According to r²SCAN+U, CeLiFr2Cl6 (space group Fm-3m, no. 225) has a d_NN(Li–Cl) of 2.62 Å, a d_NN(Ce–Cl) of 2.76 Å and a d_NN(Fr–Cl) of 3.80 Å.
At the r2SCAN level, orthorhombic yttrium trifluoride shows a static dielectric constant κ of 10.9. Experiment gives it a static permittivity of 9.723 (along b, 295 K, polarized infrared reflectance).
According to r²SCAN+U, Fe2Zn7O10 (space group R3m, no. 160) has a mass density of 5.53 g cm⁻³ and an E_hull (compound itself excluded from the hull) of 29 meV/atom.
At the r2SCAN level, Sn2Zn2Mg2La (space group R-3m, no. 166) shows a main component V_zz of the EFG tensor at La of -0.82 ×10²¹ V/m², a quadrupole asymmetry parameter for lanthanum of 0.00, a size of the La NMR quadrupolar coupling C_Q of 4.08 MHz, a highest nuclear quadrupole resonance frequency of lanthanum of 0.875 MHz, a main component V_zz of the EFG tensor at Mg of -0.38 ×10²¹ V/m² and a quadrupole asymmetry parameter for magnesium of 0.00.
At the HSE06 level, beryllium sulphate (space group I-4, no. 82) shows a formation energy per atom of -1.92 eV per atom. As measured, it has a formation enthalpy of -288.05 kcal/mol (α, 298 K).
According to r²SCAN with HSE06 band edges, Al_{Mg} in MgK2H4 (space group I4/mmm, no. 139) (atomic chemical potentials pinned by the products of host decomposition) has a charge-state +1 formation energy (E_F at the VB maximum) of -2.13 eV and a charge-state 0 formation energy (E_F at the VB maximum) of 2.01 eV.
According to AFQMC, under hydrostatic pressure, orthorhombic calcium zirconium oxide (r2SCAN-optimized structure) (remark: in a supercell of 20 atoms, carried to the infinite crystal by the RPA) has a bulk modulus B_0 of 170 GPa. In the lab, CaZrO3 (Pnma) shows a bulk modulus of 154 GPa (high-pressure diffraction).
At the vdW-DF level, scheelite SrWO4 (space group I41/a) (+3% shear strain between [001] and [100]) shows an electron effective mass m* of 2.55 m₀.
According to r²SCAN with HSE06 band edges, Si_{Sb} in Rb2SbB3O8 (space group P2_1/c, no. 14) (remark: further charges may be stable) has a zero-phonon energy for electron capture at a centre of charge 0 of 3.03 eV, a relaxation energy E_rel (electron capture, initial charge 0) of 1.35 eV, a mean phonon energy of the q → q − 1 electron-capture transition with q = 0 of 94 meV, a lower-bound estimate of the Huang–Rhys parameter S for electron trapping in charge state 0 of 14.4, a classical electron capture barrier ΔE_b (initial charge 0) of 0.52 eV and a PL band maximum ħω_max for radiative capture of a CBM electron in charge state 0 of 1.68 eV.
At the r2SCAN level, Pt9Rb10S14 (space group P6_3/mmc, no. 194) shows an atomic volume of 27.4 Å3/atom.
At the a dielectric-dependent hybrid + spin-orbit coupling level, the β-Ga1.5In0.5O3/β-Ga1.75In0.25O3 interface, pseudomorphic on β-Al0.5In0.5GaO3(001) shows a CBO (β-Ga1.75In0.25O3 relative to β-Ga1.5In0.5O3) of 0.105 eV, a calculated bandgap of β-Ga1.5In0.5O3 of 4.52 eV and a calculated bandgap of β-Ga1.75In0.25O3 of 4.66 eV.
At the G₀W₀@r²SCAN level, Bi2La3Se (space group P-3m1, no. 164) shows an inelastic lifetime τ of 2 eV electrons in the G0W0 approximation of 5.6 fs, a single-shot GW inelastic MFP of excited electrons at 2 eV of 0.3 nm, a single-shot GW inelastic MFP of excited electrons at 5 eV of 0.6 nm, a G0W0 quasiparticle lifetime of holes 2 eV below the Fermi level of 9.0 fs and a hole λ_inel (2 eV, G₀W₀) of 1.84 nm.
According to r²SCAN+rVV10, AuCsCl3 (space group Pm-3m, no. 221) has an unscreened plasma energy of the conduction electrons of 3.86 eV, a lowest plasmon energy of 2.06 eV, a spectral width of the transmission window above the plasmon of 1.02 eV, a plasmonic figure of merit −ε′/ε″ at 633 nm of 0.83, an absorptance averaged over the solar spectrum in the opaque limit of 48 % and a visible light transmittance of a 10 nm film of 93 %.
According to PET-OMat-S (machine-learned potential), AgAuCaMg (space group F-43m, no. 216) has a lowest optical phonon frequency at Γ (imaginary shown as negative) of 49.36 cm^-1.
According to r2SCAN, ScHfFeCo (space group P4mm) has a main component V_zz of the EFG tensor at Sc of -0.06 ×10²¹ V/m², a quadrupole asymmetry parameter for scandium of 0.00, a size of the Sc NMR quadrupolar coupling C_Q of 0.330 MHz, a highest nuclear quadrupole resonance frequency of scandium of 0.071 MHz, a main component V_zz of the EFG tensor at Hf of 7.08 ×10²¹ V/m² and a quadrupole asymmetry parameter for hafnium of 0.00.
According to r²SCAN+rVV10 shifted to the HSE06 gap, CsTl2AcBr6 (space group R3) has a long-wavelength refractive index of 1.85, an electronic dielectric constant of 3.42, a n(589 nm) of 1.90, a zero-frequency electronic birefringence Δn(0) of 0.023, a birefringence at 589 nm of 0.027 and an Abbe number of 22.
At the HSE06 level, Ge3As4 (space group P-43m, no. 215) shows a calculated E_g of 0.64 eV.
According to r²SCAN+rVV10, C24H32N6NiO12 (space group P-1) has a total magnetic moment per atom of 0.03 μB/atom.
At the r²SCAN and HSE06 level, Na6MnS4 (space group P63mc) shows a C11 of 55.6 GPa, a C12 of 29.7 GPa, a C13 of 19.5 GPa, a C33 of 52.2 GPa and a C44 of 14.5 GPa.
At the r²SCAN+rVV10 level, tantalum(110) on top of sodium fluoride (001) (remark: this method failed a lab check: a work of adhesion's change between two substrates) shows an interfacial cleavage energy of 0.420 J/m^2, a work of adhesion (lesser of the work of separation and twice the metal surface energy) of 0.425 J/m^2 and a contact angle of 148 °.
According to HSE06, as a correction to r²SCAN+rVV10, a (11-20) slab of ilmenite-type magnesium metastannate has a surface ionization potential from the HSE06 hybrid functional of 8.97 eV and a surface electron affinity χ calculated with HSE06 of 4.41 eV.
According to r2SCAN, La2NSe (space group R3m, no. 160) has a d_NN(La–N) of 2.58 Å and a d_NN(La–Se) of 3.08 Å.
At the HSE06 level, half-Heusler RhThSb shows a calculated minimum direct band gap of 1.706 eV and a hole effective mass (harmonic mean over directions) of 0.241 m₀.
According to r2SCAN, ZrCoSb (space group P63mc) has a modulus of rigidity of 74 GPa and an elastic modulus of 188 GPa. Experiment gives ZrCoSb (F-43m) a Young's modulus of 207 GPa (sound velocities).
At the r²SCAN with HSE06 band edges level, largely disordered MgNi on amorphous ZrO2 with 2 O/nm² between them (remark: a learned potential made the glass; doubtful) shows a Schottky barrier Φ_p of 4.132 eV.
At the r2SCAN level, Rh5SnP (space group P4/mmm) shows a main component V_zz of the EFG tensor at Sn of -1.32 ×10²¹ V/m², a quadrupole asymmetry parameter for tin of 0.00, a main component V_zz of the EFG tensor at P of 2.19 ×10²¹ V/m² and a quadrupole asymmetry parameter for phosphorus of 0.00.
According to r²SCAN + spin-orbit coupling, electrons in Sr4Sn4O11 (space group Pm) (remark: The undoped crystal's own electrons and holes change the coefficient by 10 μV/K or more up to 10¹⁹ per cm³ at 600 K and up to 10¹⁹ at 900 K, and the second set's often at heavier doping and lower temperature too. Those values hang on the gap, and on giving electrons and holes the same relaxation time. r2SCAN usually makes a gap too narrow. HSE06 gives these bands a gap of 0.64 eV) has a S (900 K, doping 1e+18 cm⁻³) of -147 uV/K, a S (900 K, doping 1e+19 cm⁻³) of -189 uV/K and a S (900 K, doping 1e+20 cm⁻³) of -140 uV/K.
At the r²SCAN with HSE06 band edges level, C_{O} in Ga6Ba2O11 (space group Pnnm, no. 58) (lattice site 8h, frac. coords 0.14 0.95 0.16, in the growth limit where the defect forms most readily) (remark: further charges may be stable) shows a charge-state +2 formation energy (E_F at the VB maximum) of -0.26 eV, a charge-state +1 formation energy (E_F at the VB maximum) of 2.08 eV, a charge-state 0 formation energy (E_F at the VB maximum) of 4.27 eV and a charge-state -1 formation energy (E_F at the VB maximum) of 7.00 eV.
According to PET-MAD-S 1.6 (machine-learned potential), PbCaTe2 (space group P4/mmm, no. 123) (remark: without LO-TO splitting) has a maximum zone-center phonon frequency (no LO-TO splitting) of 146 cm^-1.
At the r²SCAN+rVV10 with HSE06 band edges level, palladium ditelluride/monolayer antimonene (remark: this method failed a lab check: a barrier's change between two contacts, against spectra) shows a Schottky barrier Φ_n of 0.906 eV and a Schottky barrier Φ_p of 0.564 eV.
According to r2SCAN, Na2(O2)Cl (space group C2/m) has an oxygen site moment of 0.32 Bohr magnetons.
At the r²SCAN+rVV10 with HSE06 band edges level, Sn on Sb's site in InSb2S4Cl (space group C2/m) (site 4i at 0.45 0 0.22) (remark: further charges may be stable) shows a PL FWHM (300 K, electron capture, initial charge 0) of 0.39 eV.